When Ca2Pd2Au in Immm is calculated with r2SCAN meta-GGA, the average volume per atom is 21.6 Å³ per atom.
We ran r2SCAN+rVV10 on TlOs2O2Cl6 in C2/m and found that its average volume per atom is 20.6 Å³ per atom.
When PbH₄Se in Cmcm is calculated with r2SCAN+rVV10, the average volume per atom is 17.1 Å³ per atom.
We ran r2SCAN meta-GGA on BaAl2Si2 in I4/mmm and found that its average volume per atom is 22.3 Å³ per atom. In experiments on BaAl2Si2 (Pnma), the volume is 23.17 Å³/atom (90 K, diffraction).
We ran HSE03 on FeN in I4/mmm and found that its average volume per atom is 9.5 Å³ per atom. Experimentally, FeN (F-43m) has a volume of 9.99 Å³/atom (diffraction).
When Zn₃CoAl₈O₁₆ in P4̄m2 is calculated with r2SCAN+U, the average volume per atom is 9.4 Å³ per atom.
We ran r2SCAN meta-GGA on NbFe4Rh in F-43m and found that its average volume per atom is 13.1 Å³ per atom.
We ran HSE06+D3(BJ) on Pt₄SSe₆Te in P3m1 (remark: doubtful: it relaxed to a cell whose proportions differ from the given one's by over 8%) and found that its average volume per atom is 19.2 Å³ per atom.
We ran r2SCAN meta-GGA on Sr₃Y₂Sb₄ in R3c and found that its average volume per atom is 33.6 Å³ per atom.
We ran PET-OMat-S (machine-learned potential) on W2Pd12InGa in I4/mmm and found that its average volume per atom is 15.5 Å³ per atom.
We ran revTPSS on beta-Ga2O3 in C2/m and found that its average volume per atom is 10.7 Å³ per atom. Experimentally, Ga2O3 (C2/m) has a volume of 10.44 Å³/atom (273 K, diffraction).
We ran MACE-MPA-0 (machine-learned potential) on InGeTe₃ in P2₁/m (remark: doubtful: it relaxed to a cell whose proportions differ from the given one's by over 8%) and found that its average volume per atom is 33.5 Å³ per atom.
We ran r2SCAN meta-GGA on In₄NP₂As in Pm (-1% (100) biaxial strain) and found that its average volume per atom is 23.1 Å³ per atom.
When Ti₂Mn₂Co₂AlGe in P4̄m2 is calculated with PET-OMat-S (machine-learned potential), the average volume per atom is 12.4 Å³ per atom.
We ran r2SCAN+rVV10 on C₂₈H₃₂O₄S₂ in P1̄ and found that its average volume per atom is 9.0 Å³ per atom. In the lab, it shows a volume of 9.65 Å³/atom (180 K, diffraction).
We ran DFT-LDA on SnTiS₂Se₂ in P3m1 and found that its average volume per atom is 21.3 Å³ per atom.